* LaRh₂Si₂ (I4/mmm): DFT-r2SCAN ΔE_hull 0.0 meV atom⁻¹, E_coh 5.96 eV atom⁻¹, electronic DOS g(E_F) 0.50 per eV per atom, Sommerfeld parameter γ from the bare DOS at E_F 5.85 mJ/(mol K²), calculated density 7.55 g/cm³
* Nb₂Co₃Ge (P6₃/mmc): DFT-r2SCAN ΔE_hull 53 meV atom⁻¹, E_coh 5.40 eV atom⁻¹, electronic DOS g(E_F) 0.63 per eV per atom, Sommerfeld parameter γ from the bare DOS at E_F 8.88 mJ/(mol K²), calculated density 8.82 g/cm³
* PtIn2 with Au on 1 of 7 Pt sites and Pb on 1 of 14 In sites: DFT-r2SCAN (V_compound − V_elements)/V_elements -2.52 %, Δ_fH -0.537 eV/atom, reaction energy for formation from competing phases 0.012 eV/atom
* Y₅Rh₂O₁₂ (C2/m): DFT-r2SCAN ΔE_hull 0.0 meV atom⁻¹, E_coh 6.32 eV atom⁻¹, electronic DOS g(E_F) 0.25 per eV per atom, Sommerfeld parameter γ from the bare DOS at E_F 11.4 mJ/(mol K²), calculated density 5.63 g/cm³
* Zr₂TiAs₂ (P4/mbm): DFT-r2SCAN ΔE_hull 109 meV atom⁻¹, E_coh 5.44 eV atom⁻¹, electronic DOS g(E_F) 0.36 per eV per atom, Sommerfeld parameter γ from the bare DOS at E_F 4.25 mJ/(mol K²), calculated density 6.88 g/cm³
* NbS2 (R-3m): PBEsol+DMFT electronic specific heat coefficient C_el/T 5.190 mJ/(mol K²); vs experimental value: NbS2 (P63/mmc): Sommerfeld coefficient = 18.39 mJ/(mol K²) (below 10 K, from the heat capacity, on a polycrystal)
* Sr₃GaAlGe₂ (Imm2): DFT-r2SCAN ΔE_hull 0.0 meV atom⁻¹, E_coh 3.45 eV atom⁻¹, electronic DOS g(E_F) 0.26 per eV per atom, Sommerfeld parameter γ from the bare DOS at E_F 4.34 mJ/(mol K²), calculated density 4.30 g/cm³
* Sc3Te4 (C2/m): r²SCAN+rVV10 ΔE_hull 5 meV atom⁻¹, E_coh 4.69 eV atom⁻¹, electronic DOS g(E_F) 0.33 per eV per atom, Sommerfeld parameter γ from the bare DOS at E_F 5.46 mJ/(mol K²), calculated density 5.37 g/cm³, formation energy with SOC -1.440 eV atom⁻¹
* ε-dititanium nitride (Ti2N): r²SCAN, harmonic edge wavenumber ratio ν_high/ν_low for the first gap in the r2SCAN lattice vibration spectrum (1 in the absence of a gap) 1.24, r2SCAN-calculated energy of zero-point motion 67.0 meV atom⁻¹, S_vib(298 K, r2SCAN) 51.6 J/(mol K)
* CaNi₄Sb₂ (I4/mcm): PBEsol+DMFT electronic specific heat coefficient C_el/T 12.999 mJ/(mol K²)
* HfCuGe₂ (P4/nmm): DFT-r2SCAN phonon entropy S_ph(50 K) 12.0 J/(mol K), phonon entropy S_ph(100 K) 45.2 J/(mol K), phonon entropy S_ph(200 K) 100.4 J/(mol K), phonon entropy S_ph(298 K) 137.2 J/(mol K), phonon entropy S_ph(600 K) 205.2 J/(mol K), phonon entropy S_ph(1000 K) 255.6 J/(mol K)
* HfZrVTe₆ (Cm): PBEsol+DMFT electronic specific heat coefficient C_el/T 62.028 mJ/(mol K²)
* CuPt₂F₁₂ (P1̄): r²SCAN+rVV10 ΔE_hull 0.0 meV atom⁻¹, E_coh 3.29 eV atom⁻¹, electronic DOS g(E_F) 0.55 per eV per atom, Sommerfeld parameter γ from the bare DOS at E_F 19.5 mJ/(mol K²), calculated density 6.32 g/cm³, formation energy with SOC -1.520 eV atom⁻¹
* Ta₅Mn₄Pd (P4/mmm): DFT-r2SCAN ΔE_hull 76 meV atom⁻¹, E_coh 5.79 eV atom⁻¹, electronic DOS g(E_F) 0.32 per eV per atom, Sommerfeld parameter γ from the bare DOS at E_F 7.5 mJ/(mol K²), calculated density 13.99 g/cm³, formation energy with SOC -0.123 eV atom⁻¹
* Hf₂CrMn₃ (R3̄m), (101̄0)-plane biaxial strain: +2.4%, cell clamped out of plane: PBEsol+DMFT electronic specific heat coefficient C_el/T 42.246 mJ/(mol K²)
* glassy iron-tantalum-silicon-phosphorus (72 at.% Fe, 7 at.% Ta, 14 at.% Si and 7 at.% P): DFT-r2SCAN (remark: a learned potential made the glass; some cells are partly ordered) phonon contribution to the entropy at 300 K 3.40 k_B per atom, zero point energy E_ZP 40.0 meV atom⁻¹